harmonic phonons in HSE06 (as a correction to r2SCAN's) gives CaSn(BO3)2 [R-3] a vibrational contribution to the entropy at T = 298 K at the HSE06 level of 147 J/(mol K), a lattice heat capacity at 298 K from HSE06 harmonic phonons of 156 J/(mol K), an upper edge divided by lower edge of the lowest-frequency gap in the HSE06 phonon spectrum (set to 1 without a gap) of 1.16, a highest Γ-point phonon frequency without LO-TO splitting (HSE06) of 1261 1/cm, a HSE06 imaginary soft-mode frequency (most negative value, 0 if none) of 0 1/cm and a lowest ω_opt(Γ) from HSE06 (< 0 if imaginary) of 174 1/cm.

harmonic phonons in HSE06 (as a correction to r2SCAN's) gives HfB₂O₅ [#125] a vibrational contribution to the entropy at T = 298 K at the HSE06 level of 105.6 J/(mol K), a lattice heat capacity at 298 K from HSE06 harmonic phonons of 117.6 J/(mol K), an upper edge divided by lower edge of the lowest-frequency gap in the HSE06 phonon spectrum (set to 1 without a gap) of 1.03, a highest Γ-point phonon frequency without LO-TO splitting (HSE06) of 1487 1/cm, a HSE06 imaginary soft-mode frequency (most negative value, 0 if none) of 0 1/cm and a lowest ω_opt(Γ) from HSE06 (< 0 if imaginary) of 126 1/cm.

harmonic phonons in HSE06 (as a correction to r2SCAN's) predicts that alumotantite (aluminum tantalate) (AlTaO4) has a vibrational contribution to the entropy at T = 298 K at the HSE06 level of 86.4 J/(mol K), a lattice heat capacity at 298 K from HSE06 harmonic phonons of 103.8 J/(mol K), an upper edge divided by lower edge of the lowest-frequency gap in the HSE06 phonon spectrum (set to 1 without a gap) of 1, a highest Γ-point phonon frequency without LO-TO splitting (HSE06) of 879 1/cm, a HSE06 imaginary soft-mode frequency (most negative value, 0 if none) of 0 1/cm and a lowest ω_opt(Γ) from HSE06 (< 0 if imaginary) of 90 1/cm. When AlTaO4 (C2/m) is measured, the heat capacity is 97.08 J/(mol K) (polycrystal, 273 K, DSC).

harmonic phonons in HSE06 (as a correction to r2SCAN's) gives orthorhombic ZnSnN2 [Pna21] a vibrational contribution to the entropy at T = 298 K at the HSE06 level of 80.0 J/(mol K), a lattice heat capacity at 298 K from HSE06 harmonic phonons of 74.8 J/(mol K), an upper edge divided by lower edge of the lowest-frequency gap in the HSE06 phonon spectrum (set to 1 without a gap) of 1.63, a highest Γ-point phonon frequency without LO-TO splitting (HSE06) of 691 1/cm, a HSE06 imaginary soft-mode frequency (most negative value, 0 if none) of 0 1/cm and a lowest ω_opt(Γ) from HSE06 (< 0 if imaginary) of 105 1/cm.

harmonic phonons in HSE06 (as a correction to r2SCAN's) predicts that chalcopyrite copper gallium telluride (CuGaTe2) has a vibrational contribution to the entropy at T = 298 K at the HSE06 level of 161.2 J/(mol K), a lattice heat capacity at 298 K from HSE06 harmonic phonons of 96.0 J/(mol K), an upper edge divided by lower edge of the lowest-frequency gap in the HSE06 phonon spectrum (set to 1 without a gap) of 1.17, a highest Γ-point phonon frequency without LO-TO splitting (HSE06) of 209 1/cm, a HSE06 imaginary soft-mode frequency (most negative value, 0 if none) of 0 1/cm and a lowest ω_opt(Γ) from HSE06 (< 0 if imaginary) of 58 1/cm.

harmonic phonons in HSE06 (as a correction to r2SCAN's, with PBEsol+U's Born charges) predicts that orthorhombic chromium vanadate (CrVO4) [#63] has a vibrational contribution to the entropy at T = 298 K at the HSE06 level of 90.6 J/(mol K), a lattice heat capacity at 298 K from HSE06 harmonic phonons of 103.8 J/(mol K), an upper edge divided by lower edge of the lowest-frequency gap in the HSE06 phonon spectrum (set to 1 without a gap) of 1.17, a highest Γ-point phonon frequency without LO-TO splitting (HSE06) of 988 1/cm, a HSE06 imaginary soft-mode frequency (most negative value, 0 if none) of 0 1/cm and a lowest ω_opt(Γ) from HSE06 (< 0 if imaginary) of 170 1/cm. When it is measured, the highest zone-centre phonon is 930 cm⁻¹ (powder, Raman spectroscopy).

harmonic phonons in HSE06 (as a correction to r2SCAN's) gives Zn₂Sn₂As₃N [#5] a vibrational contribution to the entropy at T = 298 K at the HSE06 level of 258.4 J/(mol K), a lattice heat capacity at 298 K from HSE06 harmonic phonons of 180.8 J/(mol K), an upper edge divided by lower edge of the lowest-frequency gap in the HSE06 phonon spectrum (set to 1 without a gap) of 1.76, a highest Γ-point phonon frequency without LO-TO splitting (HSE06) of 533 1/cm, a HSE06 imaginary soft-mode frequency (most negative value, 0 if none) of 0 1/cm and a lowest ω_opt(Γ) from HSE06 (< 0 if imaginary) of 74 1/cm.

harmonic phonons in HSE06 (with PBEsol+U's Born charges) gives Mg3Fe2O7 [Cmc21] a vibrational contribution to the entropy at T = 298 K at the HSE06 level of 194 J/(mol K), a lattice heat capacity at 298 K from HSE06 harmonic phonons of 223 J/(mol K), an upper edge divided by lower edge of the lowest-frequency gap in the HSE06 phonon spectrum (set to 1 without a gap) of 1, a highest Γ-point phonon frequency without LO-TO splitting (HSE06) of 696 1/cm, a HSE06 imaginary soft-mode frequency (most negative value, 0 if none) of 0 1/cm and a lowest ω_opt(Γ) from HSE06 (< 0 if imaginary) of 101 1/cm.

harmonic phonons in HSE06 (as a correction to r2SCAN's) gives γ-magnesium orthogermanate (Mg2GeO4) a vibrational contribution to the entropy at T = 298 K at the HSE06 level of 96.6 J/(mol K), a lattice heat capacity at 298 K from HSE06 harmonic phonons of 123.2 J/(mol K), an upper edge divided by lower edge of the lowest-frequency gap in the HSE06 phonon spectrum (set to 1 without a gap) of 1.19, a highest Γ-point phonon frequency without LO-TO splitting (HSE06) of 783 1/cm, a HSE06 imaginary soft-mode frequency (most negative value, 0 if none) of 0 1/cm and a lowest ω_opt(Γ) from HSE06 (< 0 if imaginary) of 211 1/cm. Experimentally, it has a highest zone-centre phonon of 777 cm⁻¹ (powder, Raman).

harmonic phonons in HSE06 (with PBEsol+U's Born charges) predicts that copper metavanadate (CuV₂O₆) [#2] has a vibrational contribution to the entropy at T = 298 K at the HSE06 level of 168.3 J/(mol K), a lattice heat capacity at 298 K from HSE06 harmonic phonons of 160.2 J/(mol K), an upper edge divided by lower edge of the lowest-frequency gap in the HSE06 phonon spectrum (set to 1 without a gap) of 1.04, a highest Γ-point phonon frequency without LO-TO splitting (HSE06) of 1041 1/cm, a HSE06 imaginary soft-mode frequency (most negative value, 0 if none) of 0 1/cm and a lowest ω_opt(Γ) from HSE06 (< 0 if imaginary) of 95 1/cm. Measurements on CuV2O6 (P-1) find a heat capacity of 175.1 J/(mol K) (powder, 320 K, DSC).

harmonic phonons in HSE06 (as a correction to r2SCAN's) gives monoclinic lutetium oxide (Lu2O3) a vibrational contribution to the entropy at T = 298 K at the HSE06 level of 116.0 J/(mol K), a lattice heat capacity at 298 K from HSE06 harmonic phonons of 101.0 J/(mol K), an upper edge divided by lower edge of the lowest-frequency gap in the HSE06 phonon spectrum (set to 1 without a gap) of 1, a highest Γ-point phonon frequency without LO-TO splitting (HSE06) of 638 1/cm, a HSE06 imaginary soft-mode frequency (most negative value, 0 if none) of 0 1/cm and a lowest ω_opt(Γ) from HSE06 (< 0 if imaginary) of 66 1/cm. Experimentally, Lu2O3 (Ia-3) has a standard entropy of 26 cal/(mol K), a heat capacity of 101.8 J/(mol K) (298.15 K, evaluated compilation) and a highest zone-centre phonon of 612 cm⁻¹ (Raman).

harmonic phonons in HSE06 (as a correction to r2SCAN's) gives half-Heusler lithium zinc arsenide (LiZnAs) a vibrational contribution to the entropy at T = 298 K at the HSE06 level of 88.8 J/(mol K), a lattice heat capacity at 298 K from HSE06 harmonic phonons of 68.1 J/(mol K), an upper edge divided by lower edge of the lowest-frequency gap in the HSE06 phonon spectrum (set to 1 without a gap) of 1.04, a highest Γ-point phonon frequency without LO-TO splitting (HSE06) of 326 1/cm, a HSE06 imaginary soft-mode frequency (most negative value, 0 if none) of 0 1/cm and a lowest ω_opt(Γ) from HSE06 (< 0 if imaginary) of 180 1/cm.

harmonic phonons in HSE06 (as a correction to r2SCAN's) gives antifluorite Li2Te [Fm-3m] a vibrational contribution to the entropy at T = 298 K at the HSE06 level of 89.4 J/(mol K), a lattice heat capacity at 298 K from HSE06 harmonic phonons of 67.5 J/(mol K), an upper edge divided by lower edge of the lowest-frequency gap in the HSE06 phonon spectrum (set to 1 without a gap) of 2.1, a highest Γ-point phonon frequency without LO-TO splitting (HSE06) of 301 1/cm, a HSE06 imaginary soft-mode frequency (most negative value, 0 if none) of 0 1/cm and a lowest ω_opt(Γ) from HSE06 (< 0 if imaginary) of 252 1/cm.

harmonic phonons in HSE06 (as a correction to r2SCAN's) gives Ba₃Sr₄O₇ [#71] a vibrational contribution to the entropy at T = 298 K at the HSE06 level of 447 J/(mol K), a lattice heat capacity at 298 K from HSE06 harmonic phonons of 321 J/(mol K), an upper edge divided by lower edge of the lowest-frequency gap in the HSE06 phonon spectrum (set to 1 without a gap) of 1, a highest Γ-point phonon frequency without LO-TO splitting (HSE06) of 445 1/cm, a HSE06 imaginary soft-mode frequency (most negative value, 0 if none) of 0 1/cm and a lowest ω_opt(Γ) from HSE06 (< 0 if imaginary) of 53 1/cm.